barium lead manganese oxide Ba₂PbMnO₆ [Fm3̄m, cubic] | DFT (PBE) | atomic volume 14 Å3/atom
K₂FeIO₆ [P3̄m1, trigonal] | r2SCAN+U | atomic volume 16 Å3/atom
brucite MgH2O2 [P-3m1], +0.5% uniaxial strain along [11-20] | PET-OMat-S+D3(BJ) (machine-learned potential) | atomic volume 8 Å3/atom; vs lab value: unstrained MgH2O2 (P-3m1): volume = 8.15 Å³/atom (diffraction)
scandium gallium nitride ScGaN₂ [P3m1, trigonal], +2% biaxial strain in the (0001) plane | r2SCAN meta-GGA | atomic volume 13 Å3/atom
CdMn₃FeTaO₈ [R3m, rhombohedral] | r2SCAN meta-GGA | atomic volume 12 Å3/atom
Mg2ZrC2 [P-3m1] | r2SCAN meta-GGA | atomic volume 13 Å3/atom
UB2O6 [Cm] | r2SCAN+rVV10 | atomic volume 13 Å3/atom; vs lab value: UB2O6 (C2): volume = 12.88 Å³/atom (296 K, diffraction)
antifluorite lithium sulfide, -1% uniaxial strain along [111] | DFT (PBE) | atomic volume 15 Å3/atom; vs lab value: unstrained Li2S (Fm-3m): volume = 15.62 Å³/atom (diffraction)
Li2PdAl [F-43m] | DFT (PBEsol) | atomic volume 14 Å3/atom; vs lab value: volume = 13.72 Å³/atom (diffraction)
intermetallic RbNa₅ [P3̄m1, trigonal] | DFT (PBEsol) | atomic volume 44 Å3/atom
hawleyite (cadmium sulfide), -1.2% biaxial strain in the (001) plane | PET-OMAD-S (machine-learned potential) | atomic volume 25 Å3/atom; vs lab value: unstrained CdS (F-43m): volume = 24.81 Å³/atom (diffraction)
2H-silicon carbide, -2.4% uniaxial strain along [0001] | PET-MAD-S 1.6 (machine-learned potential) | atomic volume 10 Å3/atom; vs lab value: unstrained SiC (P63mc): volume = 10.34 Å³/atom (diffraction)
potassium rhodium zinc phosphide KRh₄Zn₂P₂ [I4/mmm, tetragonal] | r2SCAN meta-GGA | atomic volume 17 Å3/atom
Ag3IBr2Cl2 [C2/m] | r2SCAN+D4 | atomic volume 26 Å3/atom
zinc-blende gallium antimonide [F4̄3m, cubic] | r2SCAN+D4 | atomic volume 28 Å3/atom
K2PdBr6 [Fm-3m] | r2SCAN meta-GGA | atomic volume 31 Å3/atom